Formula; Space group; System; Theory; Result; expt.
N2NbY; #194; -; PBEsol; density of states within about 0.2 eV of the Fermi level 0.021 states/eV per atom; -
SrCaSi4; P-3m1; -; WC; density of states within about 0.2 eV of the Fermi level 0.200 states/eV per atom; -
Ag2F6GaPd; #2; (110) surface, film 6.5 angstroms in thickness; r2SCAN+SOC; density of states within about 0.2 eV of the Fermi level 0.396 states/eV per atom; -
VTe2; P-3m1; on the lattice of SnTe2; HSE06; "density of states within about 0.2 eV of the Fermi level 0.477 states/eV per atom; spin polarisation near the Fermi level -12.32 %; largest spin moment on one atom 2.253 μB"; -
RuRh3Al4; P4/mmm; -; HSE06; density of states within about 0.2 eV of the Fermi level 0.145 states/eV per atom; -
Zn4CdS4Te; I4/m; -; SG4; density of states within about 0.2 eV of the Fermi level 0.186 states/eV per atom; -
NbPdSi; I4mm; -; r2SCAN+SOC; "density of states within about 0.2 eV of the Fermi level 0.515 states/eV per atom; mean Fermi velocity 3.831 10⁵ m/s"; -
L10 iron platinum; -; constrained to the RuPt lattice; WC; "density of states within about 0.2 eV of the Fermi level 0.666 states/eV per atom; mean Fermi velocity 5.002 10⁵ m/s; spin polarisation near the Fermi level -40.37 %; largest spin moment on one atom 2.976 μB"; FePt (P4/mmm): ordered moment = 2.8 μB (for Fe, by neutron diffraction, on a bulk sample)